DFT results

Al₂CuSe₃I (Cm) by r2SCAN => r2SCAN gap without the coupling 1.66 eV
Ni₅Pd (P3̄m1) by vdW-DF2 => density of states within about 0.2 eV of the Fermi level 1.605 states/eV per atom, spin polarisation near the Fermi level -78.26 %, largest spin moment on one atom 0.675 μB
Sn₂MgO₅ (Cmcm) by r2SCAN, averaged at 300 K, over all directions => mean hole mass 1.94 mₑ
BaSrAg2S2F2 (P4mm) by r2SCAN with spin–orbit coupling => undoped conductivity over relaxation time (900 K) 0.00014 ×10¹⁸ per Ω m s
In₂ZnSiN₄ (I4̄2m), keeping the ZnIn₂GeN₄ lattice by PBEsol (remark: without LO-TO splitting) => highest zone-center phonon frequency 719 cm-1
P₂TeSe₆ (R3), hole transport by r2SCAN with spin–orbit coupling (remark: The undoped crystal's own electrons and holes change the coefficient by 10 μV/K or more up to 10¹⁸ per cm³ at 900 K, and the second set's often at heavier doping and lower temperature too. Those values hang on the gap, and on giving electrons and holes the same relaxation time. r2SCAN usually makes a gap too narrow. HSE06 gives these bands a gap of 1.58 eV) => Seebeck coefficient at 300 K (doping 1e+18 per cm³) 652 μV/K, Seebeck coefficient at 300 K (doping 1e+19 per cm³) 454 μV/K, Seebeck coefficient at 300 K (doping 1e+20 per cm³) 260 μV/K, Seebeck coefficient at 300 K (doping 1e+21 per cm³) 100 μV/K
rock-salt SrS by PET-OMat (a learned potential that was trained on PBE), at its own relaxed structure and not DFT's => volume 27.8 Å³/atom; vs measured: volume 27.27 Å³/atom (diffraction)
GdKCl₄ (P1̄) by r2SCAN+rVV10 => largest spin moment within a sphere 6.95 μB
IrSiS (P2₁/c), 600 K by r2SCAN => cubic forces at classical thermal displacements percent of harmonic 17, four phonon percent of heat carrying phonons scattering 5, tunnelling percent of conductivity 1
half-Heusler SnAuEr (F4̄3m), hole transport by HSE06 => Seebeck coefficient at 900 K (doping 1e+18 per cm³) 3 μV/K, Seebeck coefficient at 900 K (doping 1e+19 per cm³) 29 μV/K, Seebeck coefficient at 900 K (doping 1e+20 per cm³) 165 μV/K, Seebeck coefficient at 900 K (doping 1e+21 per cm³) 79 μV/K
RhFe₂Ti₃ (P4/mmm) by r2SCAN => elastic constant (C11) 298 GPa, elastic constant (C12) 88.7 GPa, elastic constant (C13) 91.2 GPa, elastic constant (C33) 271 GPa, elastic constant (C44) 70.7 GPa, elastic constant (C66) 73.1 GPa
MnSrNa₂Cl₆ (R3) by r2SCAN+U+rVV10 => formation energy -2.14 eV/atom
AgPd₆V (P4/mmm) by r2SCAN => electrons per atom (filled shells, V 3d) 3.6, band centre from the Fermi level (filled shells, V 3d) -2.08 eV, electrons per atom (filled shells, Pd 4d) 9.3, band centre from the Fermi level (filled shells, Pd 4d) -2.70 eV, electrons per atom (filled shells, Ag 4d) 9.8, band centre from the Fermi level (filled shells, Ag 4d) -4.24 eV
VAg₂CsSe₄ (Ama2) by r2SCAN+rVV10 => quadrupole coupling size (V) 1.63 MHz, highest NQR line (V) 0.315 MHz
La₂S₆O₂₁ (P1̄) by r2SCAN => elastic constant (C44) 24.4 GPa, elastic constant (C55) 19.5 GPa, elastic constant (C66) 20.2 GPa, elastic constant (C14) 0.9 GPa, elastic constant (C15) -3.7 GPa, elastic constant (C16) -1.6 GPa
ReTeSe (P1̄), (001) slab by r2SCAN => surface ionization energy 5.04 eV
NiPd2As4 (C2/m) by r2SCAN => states at the Fermi level per eV per atom of its element (Ni 3d) 0.41, states at the Fermi level per eV per atom of its element (Pd 4d) 0.24, states at the Fermi level per eV per atom of its element (As 4s) 0.064, states at the Fermi level per eV per atom of its element (As 4p) 0.35
Ti₃ZrHf₂N₆ (C2/m) by r2SCAN => calculated band gap 0.00 eV
Sn2Se3 (Pnma), (001) surface, 7.1 Å film by r2SCAN => surface electron affinity 4.69 eV
OsNd₂NaO₆ (P2₁/c) by r2SCAN => elastic constant (C46) -0.5 GPa
Zn₆Pt₅ (Immm) by PBEsol => density of states within about 0.4 eV of the Fermi level 0.250 states/eV per atom
L12 PtFe₃ (Pm3̄m), +3% [110] uniaxial strain by r2SCAN (remark: doubtful: the cells may differ in a second way, such as a distortion that only some of them made, so their differences needn't come from the stated change) => density of states within about 0.2 eV of the Fermi level 0.624 states/eV per atom
Pd₂UGe₂ (I4/mmm) by r2SCAN => elongation of the equilibrium shape 1, flatness of the equilibrium shape 1.26, share of the equilibrium shape on its main form of face 43 %, mean surface energy of the equilibrium shape 1.148 J/m², formation energy of a 5 nm particle -0.428 eV per atom, sphericity of the equilibrium shape 0.93
Ga₅Ca₃ (Cmcm) by r2SCAN => shear modulus 39.8 GPa, Young's modulus 95.4 GPa, Poisson ratio 0.20, density 4.40 g/cm³, hydrostatic bulk modulus 52.8 GPa, universal anisotropy index 0.08